DFT results

crystal; symmetry; case; functional; result; measured
Ga6P5As; #25; -; PET-OMAD-S (machine-learned potential); ΔEf -0.4 eV per atom; -
Sr2InTaO6; #12; In antisite on the Sr site; r²SCAN with HSE06 band edges; "no-phonon line energy for hole trapping by the defect in charge state -1 3.01 eV; lattice reorganization energy λ (h⁺ capture, initial q = -1) 1.34 eV; average phonon energy for hole capture in charge state -1 35 meV; lower bound on the Huang–Rhys factor S for hole capture in charge state -1 38.0; classical energy barrier for hole capture by multiphonon emission at charge -1 0.52 eV; luminescence band maximum for radiative capture of a hole by the defect with charge -1 1.67 eV"; -
PbMgSi2O6; #15; -; DFT-HSE06; calculated bandgap 5.2 eV; -
orthorhombic BaSi2; Pnma; (210) surface; DFT-r2SCAN; surface energy γ 0.5 J/m^2; -
Y3Ir4Sn4; #71; -; DFT-r2SCAN; "Y 4d electron count per atom (filled states) 2.0; occupied Y 4d band center relative to the Fermi level -2.52 eV; Ir 5d electron count per atom (filled states) 8.2; occupied Ir 5d band center relative to the Fermi level -2.44 eV; Sn 5s electron count per atom (filled states) 1.3; occupied Sn 5s band center relative to the Fermi level -8.28 eV"; -
cubic ScPt(110) on a monoclinic Ta2O5(110) substrate; -; -; r²SCAN+rVV10; "shortest interatomic distance across the interface 2.09 Å; interface dipole potential 0.22 eV"; -
Al4GeO8; C2/m; -; DFT-r2SCAN; "density 3.99 g cm⁻³; energy above the convex hull of competing phases 16 meV atom⁻¹; cohesive energy 6.11 eV per atom"; Al4GeO8 (phase not stated): density 3.63 g/cm³
ZrTe5 (zirconium pentatelluride); #63; -; HSE06+SOC; "intrinsic thermopower at 300 K with a scattering rate proportional to the density of states 56 μV K⁻¹; intrinsic thermopower at 900 K with a scattering rate proportional to the density of states 47 μV K⁻¹"; -
K2PaNpSe4; #10; -; r²SCAN+rVV10; "distance between the nearest protactinium and selenium atoms 2.91 Å; distance between the nearest neptunium and selenium atoms 2.95 Å; distance between the nearest potassium and selenium atoms 3.26 Å"; -
C14H10N2O6V; #2; -; r²SCAN+rVV10; ΔEf -0.5 eV per atom; -
TeO2 (tellurium(IV) oxide); #225; -; DFT-HSE06; calculated direct band gap 3.59 eV; TeO2 (alpha-TeO2 (paratellurite), P41212): smallest direct gap 3.79 eV (powder, diffuse reflectance spectroscopy)
MgAl2TiO6; #146; vacancy on the Mg sublattice; r²SCAN with HSE06 band edges; "unpaired electron number in the q = -1 state 1; unpaired electron number in the q = -2 state 0.00"; -
YHf5N6; C2/m; -; DFT-r2SCAN; ΔEf -1.9 eV per atom; -
Ga3AlNAs3; Pmm2; -; DFT-r2SCAN; calculated bandgap 0.3 eV; -
orthorhombic lanthanum gallium oxide; -; -; DFT-r2SCAN; "La root mean square displacement (1D RMSD) at 298 K 0.070 Å; Ga root mean square displacement (1D RMSD) at 298 K 0.058 Å; O root mean square displacement (1D RMSD) at 298 K 0.082 Å"; -
BeMnSi2O6; #15; -; r²SCAN+U; "electric field gradient (EFG) Vzz at beryllium nuclei -0.25 ×10²¹ V/m²; asymmetry parameter of the electric field gradient at Be 0.58; magnitude of the Be quadrupole coupling constant 0.317 MHz; highest-frequency Be NQR line 0.167 MHz; electric field gradient (EFG) Vzz at manganese nuclei -6.76 ×10²¹ V/m²; asymmetry parameter of the electric field gradient at Mn 0.46"; -